{"formula": "Sc3Ni4Ge4", "sg": "Immm", "xc": "r²SCAN", "energy above the convex hull [meV atom⁻¹]": 0.0, "cohesive energy [eV per atom]": 4.97, "DOS at E_F [per eV per atom]": 0.46, "unenhanced Sommerfeld coefficient γ [mJ/(mol K²)]": 12.0, "theoretical density [g/cm^3]": 6.68}
{"formula": "Ba2Ag2Br", "sg": "R-3m", "xc": "r2SCAN+rVV10", "energy above the convex hull [meV atom⁻¹]": 12, "cohesive energy [eV per atom]": 3.38, "DOS at E_F [per eV per atom]": 0.70, "unenhanced Sommerfeld coefficient γ [mJ/(mol K²)]": 8.30, "theoretical density [g/cm^3]": 5.62}
{"formula": "Y2RhSi3", "sg": "Fmmm", "xc": "r²SCAN", "energy above the convex hull [meV atom⁻¹]": 5, "cohesive energy [eV per atom]": 5.61, "DOS at E_F [per eV per atom]": 0.22, "unenhanced Sommerfeld coefficient γ [mJ/(mol K²)]": 3.06, "theoretical density [g/cm^3]": 5.24}
{"formula": "Mg2IrGa", "sg": "P63/mmc", "xc": "r²SCAN", "energy above the convex hull [meV atom⁻¹]": 0.0, "cohesive energy [eV per atom]": 3.85, "DOS at E_F [per eV per atom]": 0.52, "unenhanced Sommerfeld coefficient γ [mJ/(mol K²)]": 4.84, "theoretical density [g/cm^3]": 7.42, "formation energy with SOC [eV per atom]": -0.503}
{"formula": "Sc4Ir3Al16", "sg": "P4/mmm", "xc": "r²SCAN", "energy above the convex hull [meV atom⁻¹]": 53, "cohesive energy [eV per atom]": 4.79, "DOS at E_F [per eV per atom]": 0.21, "unenhanced Sommerfeld coefficient γ [mJ/(mol K²)]": 11.5, "theoretical density [g/cm^3]": 4.99, "formation energy with SOC [eV per atom]": -0.656}
{"formula": "Zr12Co5Bi", "sg": "Immm", "xc": "r²SCAN", "energy above the convex hull [meV atom⁻¹]": 74, "cohesive energy [eV per atom]": 5.42, "DOS at E_F [per eV per atom]": 0.73, "unenhanced Sommerfeld coefficient γ [mJ/(mol K²)]": 31.1, "theoretical density [g/cm^3]": 7.40, "formation energy with SOC [eV per atom]": -0.178}
{"formula": "Ti4In3", "sg": "P63/m", "xc": "r²SCAN", "energy above the convex hull [meV atom⁻¹]": 87, "cohesive energy [eV per atom]": 3.87, "DOS at E_F [per eV per atom]": 0.45, "unenhanced Sommerfeld coefficient γ [mJ/(mol K²)]": 7.35, "theoretical density [g/cm^3]": 6.61}
{"formula": "Tb2Ti3Ge4", "sg": "Pnma", "xc": "r²SCAN", "energy above the convex hull [meV atom⁻¹]": 0.0, "DOS at E_F [per eV per atom]": 0.48, "unenhanced Sommerfeld coefficient γ [mJ/(mol K²)]": 10.17, "theoretical density [g/cm^3]": 7.36, "net magnetic moment excluding 4f moments [μB per formula unit]": 2.4}
{"formula": "EuGaAl3", "sg": "I4mm", "xc": "r²SCAN", "energy above the convex hull [meV atom⁻¹]": 0.0, "cohesive energy [eV per atom]": 3.57, "DOS at E_F [per eV per atom]": 0.31, "unenhanced Sommerfeld coefficient γ [mJ/(mol K²)]": 3.65, "theoretical density [g/cm^3]": 4.92}
{"formula": "PdRhTiSe4", "sg": "Cm", "xc": "r²SCAN", "energy above the convex hull [meV atom⁻¹]": 10, "cohesive energy [eV per atom]": 4.27, "DOS at E_F [per eV per atom]": 0.52, "unenhanced Sommerfeld coefficient γ [mJ/(mol K²)]": 8.61, "theoretical density [g/cm^3]": 7.02}
{"formula": "CoPt", "sg": "R-3m", "xc": "r²SCAN", "energy above the convex hull [meV atom⁻¹]": 122, "cohesive energy [eV per atom]": 5.22, "DOS at E_F [per eV per atom]": 0.81, "unenhanced Sommerfeld coefficient γ [mJ/(mol K²)]": 3.80, "theoretical density [g/cm^3]": 15.78, "formation energy with SOC [eV per atom]": -0.007, "experiment": "CoPt (P4/mmm): density 15.7 g/cm³ (permanent-magnet alloy, 76.7 wt% Pt), formation enthalpy -25 kJ/mol, or -0.13 eV/atom (thermochemical compilation)"}
{"formula": "TlSc3N2", "sg": "P63/mmc", "xc": "r²SCAN", "energy above the convex hull [meV atom⁻¹]": 1, "cohesive energy [eV per atom]": 5.55, "DOS at E_F [per eV per atom]": 0.31, "unenhanced Sommerfeld coefficient γ [mJ/(mol K²)]": 4.38, "theoretical density [g/cm^3]": 6.68, "formation energy with SOC [eV per atom]": -1.608}
{"formula": "SrMg2GeSi", "sg": "I4mm", "xc": "r²SCAN", "energy above the convex hull [meV atom⁻¹]": 10, "cohesive energy [eV per atom]": 3.20, "DOS at E_F [per eV per atom]": 0.22, "unenhanced Sommerfeld coefficient γ [mJ/(mol K²)]": 2.60, "theoretical density [g/cm^3]": 3.43}
{"formula": "Ta2Nb", "sg": "P-3m1", "xc": "r²SCAN", "energy above the convex hull [meV atom⁻¹]": 0.0, "cohesive energy [eV per atom]": 7.46, "DOS at E_F [per eV per atom]": 1.19, "unenhanced Sommerfeld coefficient γ [mJ/(mol K²)]": 8.43, "theoretical density [g/cm^3]": 13.95, "formation energy with SOC [eV per atom]": -0.010}
{"formula": "Li3MnN2", "sg": "Cmcm", "xc": "r²SCAN", "energy above the convex hull [meV atom⁻¹]": 87, "cohesive energy [eV per atom]": 3.48, "DOS at E_F [per eV per atom]": 0.23, "unenhanced Sommerfeld coefficient γ [mJ/(mol K²)]": 3.24, "theoretical density [g/cm^3]": 2.70, "experiment": "Li3MnN2 (cubic, CaF2-type superstructure): density 3.07 g/cm³ (X-ray diffraction)"}
{"formula": "La6Ag5", "sg": "Immm", "xc": "r²SCAN", "energy above the convex hull [meV atom⁻¹]": 66, "cohesive energy [eV per atom]": 3.63, "DOS at E_F [per eV per atom]": 1.11, "unenhanced Sommerfeld coefficient γ [mJ/(mol K²)]": 28.7, "theoretical density [g/cm^3]": 7.05}
{"formula": "Hf2TiNbC4", "sg": "P2/m", "xc": "r²SCAN", "energy above the convex hull [meV atom⁻¹]": 22, "cohesive energy [eV per atom]": 7.74, "DOS at E_F [per eV per atom]": 0.21, "unenhanced Sommerfeld coefficient γ [mJ/(mol K²)]": 3.92, "theoretical density [g/cm^3]": 9.78, "formation energy with SOC [eV per atom]": -0.949}
{"formula": "Ta5Mo4Pd", "sg": "P4/mmm", "xc": "r²SCAN", "energy above the convex hull [meV atom⁻¹]": 35, "cohesive energy [eV per atom]": 6.84, "DOS at E_F [per eV per atom]": 0.64, "unenhanced Sommerfeld coefficient γ [mJ/(mol K²)]": 15.1, "theoretical density [g/cm^3]": 13.9, "formation energy with SOC [eV per atom]": -0.205}
{"formula": "CsHgF5", "sg": "Imma", "xc": "r²SCAN", "energy above the convex hull [meV atom⁻¹]": 8, "cohesive energy [eV per atom]": 2.47, "DOS at E_F [per eV per atom]": 0.42, "unenhanced Sommerfeld coefficient γ [mJ/(mol K²)]": 6.86, "theoretical density [g/cm^3]": 4.91, "formation energy with SOC [eV per atom]": -1.696}
{"formula": "Y2CuGa12", "sg": "P4/nbm", "xc": "r²SCAN", "energy above the convex hull [meV atom⁻¹]": 2, "cohesive energy [eV per atom]": 3.42, "DOS at E_F [per eV per atom]": 0.19, "unenhanced Sommerfeld coefficient γ [mJ/(mol K²)]": 6.6, "theoretical density [g/cm^3]": 6.52}
{"formula": "BaAgSn2S4", "sg": "Cmcm", "xc": "r2SCAN+rVV10", "energy above the convex hull [meV atom⁻¹]": 117, "cohesive energy [eV per atom]": 3.95, "DOS at E_F [per eV per atom]": 0.36, "unenhanced Sommerfeld coefficient γ [mJ/(mol K²)]": 6.80, "theoretical density [g/cm^3]": 5.20, "formation energy with SOC [eV per atom]": -0.865}
{"formula": "Ag2Au2Ga3", "sg": "C2/m", "xc": "r²SCAN", "energy above the convex hull [meV atom⁻¹]": 83, "cohesive energy [eV per atom]": 3.09, "DOS at E_F [per eV per atom]": 0.24, "unenhanced Sommerfeld coefficient γ [mJ/(mol K²)]": 3.99, "theoretical density [g/cm^3]": 10.62, "formation energy with SOC [eV per atom]": -0.092}
{"formula": "Pd7InBi2", "sg": "I4/mmm", "xc": "r²SCAN", "energy above the convex hull [meV atom⁻¹]": 52, "cohesive energy [eV per atom]": 3.88, "DOS at E_F [per eV per atom]": 0.27, "unenhanced Sommerfeld coefficient γ [mJ/(mol K²)]": 6.3, "theoretical density [g/cm^3]": 11.3, "formation energy with SOC [eV per atom]": -0.285}
{"formula": "CuIn", "sg": "Cmcm", "xc": "r²SCAN", "energy above the convex hull [meV atom⁻¹]": 80, "cohesive energy [eV per atom]": 3.13, "DOS at E_F [per eV per atom]": 0.31, "unenhanced Sommerfeld coefficient γ [mJ/(mol K²)]": 1.46, "theoretical density [g/cm^3]": 8.49}
{"formula": "Li3Ca2YbPb3", "sg": "P-6m2", "xc": "r²SCAN", "energy above the convex hull [meV atom⁻¹]": 0.0, "cohesive energy [eV per atom]": 2.75, "DOS at E_F [per eV per atom]": 0.58, "unenhanced Sommerfeld coefficient γ [mJ/(mol K²)]": 12.33, "theoretical density [g/cm^3]": 6.49, "formation energy with SOC [eV per atom]": -0.628}
{"formula": "V2Pd9Al", "sg": "P4/mmm", "xc": "r²SCAN", "energy above the convex hull [meV atom⁻¹]": 4, "cohesive energy [eV per atom]": 4.55, "DOS at E_F [per eV per atom]": 0.58, "unenhanced Sommerfeld coefficient γ [mJ/(mol K²)]": 16.3, "theoretical density [g/cm^3]": 10.36}
{"formula": "Au3ZnGa2", "sg": "Pmmn", "xc": "r²SCAN", "energy above the convex hull [meV atom⁻¹]": 20, "cohesive energy [eV per atom]": 3.11, "DOS at E_F [per eV per atom]": 0.20, "unenhanced Sommerfeld coefficient γ [mJ/(mol K²)]": 2.82, "theoretical density [g/cm^3]": 13.03, "formation energy with SOC [eV per atom]": -0.215}
{"formula": "Ni9Al2Sn", "sg": "P4/mmm", "xc": "r²SCAN", "energy above the convex hull [meV atom⁻¹]": 11, "cohesive energy [eV per atom]": 4.68, "DOS at E_F [per eV per atom]": 0.59, "unenhanced Sommerfeld coefficient γ [mJ/(mol K²)]": 16.8, "theoretical density [g/cm^3]": 8.43, "formation energy with SOC [eV per atom]": -0.316}
{"formula": "Ca3Au2Al3", "sg": "Pnma", "xc": "r²SCAN", "energy above the convex hull [meV atom⁻¹]": 71, "cohesive energy [eV per atom]": 3.55, "DOS at E_F [per eV per atom]": 0.58, "unenhanced Sommerfeld coefficient γ [mJ/(mol K²)]": 10.96, "theoretical density [g/cm^3]": 5.29, "formation energy with SOC [eV per atom]": -0.594}
{"formula": "Ta3V3B4", "sg": "Amm2", "xc": "r²SCAN", "energy above the convex hull [meV atom⁻¹]": 26, "cohesive energy [eV per atom]": 7.05, "DOS at E_F [per eV per atom]": 0.30, "unenhanced Sommerfeld coefficient γ [mJ/(mol K²)]": 7.0, "theoretical density [g/cm^3]": 10.95, "formation energy with SOC [eV per atom]": -0.788}
{"formula": "LiSnS2", "sg": "R-3m", "xc": "r²SCAN", "energy above the convex hull [meV atom⁻¹]": 97, "cohesive energy [eV per atom]": 3.50, "DOS at E_F [per eV per atom]": 0.35, "unenhanced Sommerfeld coefficient γ [mJ/(mol K²)]": 3.32, "theoretical density [g/cm^3]": 4.05, "formation energy with SOC [eV per atom]": -0.809}
{"formula": "La4AgGaO", "sg": "Cmcm", "xc": "r²SCAN", "energy above the convex hull [meV atom⁻¹]": 50, "cohesive energy [eV per atom]": 4.59, "DOS at E_F [per eV per atom]": 0.27, "unenhanced Sommerfeld coefficient γ [mJ/(mol K²)]": 4.41, "theoretical density [g/cm^3]": 6.44}